First-principles data

When SrGa<sub>2</sub>O<sub>4</sub> (#14) is calculated with r2SCAN meta-GGA, the ε<sub>s</sub> is 9.9. Experiment gives SrGa2O4 (P21/c) a static permittivity of 9.2 (ceramic, microwave frequency, sintered at 1275 C).
When W<sub>2</sub>MoS<sub>6</sub> (#156) is calculated with r2SCAN and r2SCAN+rVV10, the ε<sub>s</sub> is 10.5.
When TlHoSe2 (R-3m) is calculated with r2SCAN and r2SCAN+rVV10, the ε<sub>s</sub> is 21.0.
We ran r2SCAN meta-GGA on NaGaSiO<sub>4</sub> (#173) and found that its ε<sub>s</sub> is 6.6.
We ran r2SCAN meta-GGA on Al<sub>5</sub>As<sub>2</sub>PSe<sub>3</sub> (#25) and found that its ε<sub>s</sub> is 9.0.
When bixbyite Ga<sub>2</sub>O<sub>3</sub> (at 1.5 GPa) is calculated with DFT (PBEsol), the ε<sub>s</sub> is 12.8. When Ga2O3 (β, monoclinic, C2/m) at ambient pressure is measured, the static permittivity is 10.
We ran PBE0 on perovskite GdScO<sub>3</sub> and found that its ε<sub>s</sub> is 25.3. Measurements on it find a static permittivity of 23.8 (capacitance at room temperature).
We ran PBE0 on olivine-type BeAl<sub>2</sub>O<sub>4</sub> and found that its ε<sub>s</sub> is 8.8. Experiment gives it a static permittivity of 8.93 (chrysoberyl).